Computed values

1. YNiGe [P6$_3$/mmc]: PET-OMat-S (machine-learned potential) (remark: without LO-TO splitting) highest phonon wavenumber at q = 0 (without LO–TO splitting) 231 cm⁻¹
2. KFeCl$_3$ [Pnma]: r2SCAN+U (remark: without LO-TO splitting) highest phonon wavenumber at q = 0 (without LO–TO splitting) 304 cm⁻¹
3. SiC [P3m1], +3% [11-20] uniaxial strain: DFT-HSE06 (remark: without LO-TO splitting) highest phonon wavenumber at q = 0 (without LO–TO splitting) 948 cm⁻¹; vs experimental value: unstrained SiC (3C (zinc blende), F-43m): highest zone-centre phonon 797.5 cm⁻¹ (292 K, FTIR reflectance)
4. Hf$_2$CAl [R3m]: DFT-PBEsol (remark: without LO-TO splitting) highest phonon wavenumber at q = 0 (without LO–TO splitting) 616 cm⁻¹